The ionization energy of iron (Fe) is 7.90 eV. The ionization energy of tellurium (Te) is 9.01 eV. The measured ionization energy of carbon (C) is 11.26 eV. Zinc (Zn) has an ionization energy of 9.39 eV. The ionization energy of the Bk atom is 6.20 eV. The element xenon (Xe) has an ionization energy of 12.13 eV.